DFT results

Q: What does PET-OMAD-S (machine-learned potential) give for trigonal BGaP₂ (P3m1)?
A: The standard entropy at 298.15 K is 79.24 J/(mol K).

Q: What does PET-OMAD-S (machine-learned potential) give for AlB2-type tantalum diboride (TaB2) (P6/mmm)?
A: The standard entropy at 298.15 K is 48.39 J/(mol K).
Experiment gives it a standard entropy of 46 J/(mol K) (hexagonal, 298 K).

Task: estimate the GGA-PBEsol result for wurtzite magnesium telluride (MgTe) (P6₃mc).
Answer: standard entropy at 298.15 K 78.26 J/(mol K)
Experimentally, it has a standard entropy of 74.5 J/(mol K) (hexagonal, 298 K).

Task: estimate the PET-OMAD-S (machine-learned potential) result for tetragonal C₂TaTi (P4/mmm).
Answer: standard entropy at 298.15 K 66.52 J/(mol K)

Q: What does PET-OMAD-S (machine-learned potential) give for γ-MoC (P-6m2)?
A: The standard entropy at 298.15 K is 28.24 J/(mol K).
When MoC (phase not stated) is measured, the standard entropy is 8.2 cal/(mol K) (298 K).

Q: What does GGA-PBEsol give for hcp Ru (P63/mmc) (at 6 GPa)?
A: The standard entropy at 298.15 K is 26.65 J/(mol K).
Experiment gives Ru (hcp, P63/mmc) at ambient pressure a standard entropy of 28.9 J/(mol K) (298 K).

Task: estimate the GGA-PBEsol result for rutile germanium dioxide (GeO2) (at p = 8 GPa).
Answer: standard entropy at 298.15 K 41.07 J/(mol K)
As measured, GeO2 (tetragonal, P42/mnm) at ambient pressure has a standard entropy of 9.5 cal/(mol K) (298 K).

Task: estimate the GGA-PBEsol result for trigonal AlGa₂P₃ (P3m1).
Answer: standard entropy at 298.15 K 148.14 J/(mol K)

Task: estimate the PET-OMAD-S (machine-learned potential) result for trigonal AlN₃ScY (P3m1).
Answer: standard entropy at 298.15 K 100.68 J/(mol K)

Q: What does PET-OMAD-S (machine-learned potential) give for wurtzite ZnS (P63mc) (at 5 GPa)?
A: The standard entropy at 298.15 K is 56.80 J/(mol K).
Measurements on ZnS (sphalerite, F-43m) at ambient pressure find a standard entropy of 57.7 J/(mol K) (298.15 K).

Q: What does GGA-PBEsol give for α-nickel(II) sulfide (NiS) (P6₃/mmc)?
A: The standard entropy at 298.15 K is 62.24 J/(mol K).
In the lab, NiS (R3m) shows a standard entropy of 53 J/(mol K) (298.15 K, evaluated compilation).

Q: What does GGA-PBEsol give for hexagonal Au₂BiSn (P6̄m2)?
A: The standard entropy at 298.15 K is 207.72 J/(mol K).

Task: estimate the PET-OMAD-S (machine-learned potential) result for tetragonal AlNaSi (P4/nmm).
Answer: standard entropy at 298.15 K 85.92 J/(mol K)

Q: What does PET-OMAD-S (machine-learned potential) give for hexagonal IrRu (P6̄m2)?
A: The standard entropy at 298.15 K is 60.62 J/(mol K).

Q: What does GGA-PBEsol give for rock-salt TlCl (Fm-3m)?
A: The standard entropy at 298.15 K is 111.88 J/(mol K).
In the lab, TlCl (Pm-3m) shows a standard entropy of 111.25 J/(mol K) (298 K).

Q: What does PET-OMAD-S (machine-learned potential) give for wurtzite BeO (P63mc) (at 6 GPa)?
A: The standard entropy at 298.15 K is 14.200 J/(mol K).
As measured, BeO (P63mc) at ambient pressure has a standard entropy of 14.15 J/(mol K) (298 K).

Task: estimate the PET-OMAD-S (machine-learned potential) result for wurtzite zinc selenide (ZnSe) (P6₃mc).
Answer: standard entropy at 298.15 K 72.76 J/(mol K)
Experiment gives ZnSe (F-43m) a standard entropy of 72.12 J/(mol K) (298 K, from fit to measured heat capacities, calorimetry).

Task: estimate the GGA-PBEsol result for tetragonal AsB₃N₂ (I4̄m2).
Answer: standard entropy at 298.15 K 49.140 J/(mol K)

Task: estimate the PET-OMAD-S (machine-learned potential) result for BaGaGeH (P3m1).
Answer: standard entropy at 298.15 K 127.20 J/(mol K)

Q: What does PET-OMAD-S (machine-learned potential) give for hexagonal NiRh₃ (P6̄m2)?
A: The standard entropy at 298.15 K is 122.36 J/(mol K).

Task: estimate the PET-OMAD-S (machine-learned potential) result for rhombohedral calcium cyanamide (CaCN₂) (R3̄m).
Answer: standard entropy at 298.15 K 73.00 J/(mol K)
Measurements on CaCN2 (R-3m) find a standard entropy of 81.6 J/(mol K) (F5_1, 298 K).

Q: What does PET-OMAD-S (machine-learned potential) give for rhombohedral AsBInN (R3m)?
A: The standard entropy at 298.15 K is 80.80 J/(mol K).

Task: estimate the GGA-PBEsol result for trigonal RhRu (P3̄m1).
Answer: standard entropy at 298.15 K 58.00 J/(mol K)

Q: What does PET-OMAD-S (machine-learned potential) give for NiAs-type PtSn (at p = 2 GPa)?
A: The standard entropy at 298.15 K is 81.72 J/(mol K).